Q: What does PBEsol+DMFT give for Nb2Se (P4/nmm)?
A: The Sommerfeld coefficient γ is 4.692 mJ/(mol K²).

Task: estimate the r2SCAN+rVV10 result for Ba(OH)Br·2H$_2$O (P4/nmm).
Answer: C$_V$ at 50 K 40 J/(mol K), C$_V$ at 100 K 78 J/(mol K), C$_V$ at 200 K 115 J/(mol K), C$_V$ at 298 K 137 J/(mol K), C$_V$ at 600 K 176 J/(mol K) and C$_V$ at 1000 K 203 J/(mol K)

Task: estimate the PBEsol+DMFT result for Sc$_4$ZrRh (P4/mmm).
Answer: Sommerfeld coefficient γ 20.154 mJ/(mol K²)

Task: estimate the DFT (r2SCAN) result for Cu2Zn4Al (Cmmm).
Answer: E above hull 69 meV atom⁻¹, cohesive energy per atom 2.52 eV/atom, density of states at the Fermi level 0.20 per eV per atom, Sommerfeld constant without mass enhancement 3.22 mJ/(mol K²) and density ρ 7.35 g/cc

Q: What does DFT (r2SCAN) give for Fe2VSi (Fm-3m)?
A: The equilibrium volume at room temperature is 11.26 Å³ per atom, the density at room temperature is 7.03 g/cc, the B$_{static}$ is 206 GPa, the volumetric elastic modulus at 0 K is 200 GPa, the volumetric elastic modulus at room temperature is 196 GPa and the C$_p$(300 K) is 89.2 J/(mol K).
Measurements on Fe2VSi (Fm-3m) find a volume of 11.15 Å³/atom (diffraction).

Task: estimate the r2SCAN+U result for LiPu$_4$F$_{10}$ (P$\bar{1}$).
Answer: E above hull 109 meV atom⁻¹, density of states at the Fermi level 0.75 per eV per atom, Sommerfeld constant without mass enhancement 26.4 mJ/(mol K²), density ρ 8.19 g/cc and Fermi-level DOS including spin-orbit effects 0.86 per eV per atom

Q: What does r2SCAN+rVV10 give for CsErCdTe3 (Cmcm)?
A: The vibrational entropy S$_{vib}$ at T = 50 K is 64.8 J/(mol K), the vibrational entropy S$_{vib}$ at T = 100 K is 142.2 J/(mol K), the vibrational entropy S$_{vib}$ at T = 200 K is 237.0 J/(mol K), the vibrational entropy S$_{vib}$ at T = 298 K is 295.2 J/(mol K), the vibrational entropy S$_{vib}$ at T = 600 K is 399.0 J/(mol K) and the vibrational entropy S$_{vib}$ at T = 1000 K is 475.2 J/(mol K).

Q: What does PBEsol+DMFT give for Rh$_2$CoSe$_6$ (C2/m)?
A: The Sommerfeld coefficient γ is 7.380 mJ/(mol K²).

Task: estimate the DFT (r2SCAN) result for NiAuF (Pmn2$_1$).
Answer: E above hull 266 meV atom⁻¹, cohesive energy per atom 3.85 eV/atom, density of states at the Fermi level 0.27 per eV per atom, Sommerfeld constant without mass enhancement 1.89 mJ/(mol K²), density ρ 10.53 g/cc and spin-orbit-corrected formation energy per atom -0.863 eV/atom

Q: What does r2SCAN, harmonic, at constant volume give for CuSn2As3 (Cc)?
A: The lattice specific heat at 298 K in the harmonic approximation (r2SCAN) is 142.2 J/(mol K).

Task: estimate the DFT (r2SCAN) result for Ag3In (P-6m2).
Answer: lowest zone-center optical phonon frequency (negative if imaginary) 51.11 cm-1, linear CTE α$_{avg}$ (300 K) 24.91 ppm/K, in-plane (⊥ c) coefficient of linear thermal expansion at room temperature 30.08 ppm/K, linear thermal expansion coefficient parallel to the c axis at room temperature 14.58 ppm/K, thermodynamic Grüneisen parameter γ$_{th}$ at room temperature 2.867 and C$_P$(T = 300 K) 105.04 J/(mol K)
Experimentally, Ag3In (alloy, P63/mmc) has a linear thermal expansion coefficient of 18.63 10⁻⁶/K (343 to 523 K, thermomechanical analysis).

Q: What does a learned potential, harmonic, at constant volume, on a structure that the potential relaxed and DFT didn't give for BNSO$_5$F$_2$ (P1)?
A: The harmonic heat capacity at 298 K by a learned potential is 156 J/(mol K).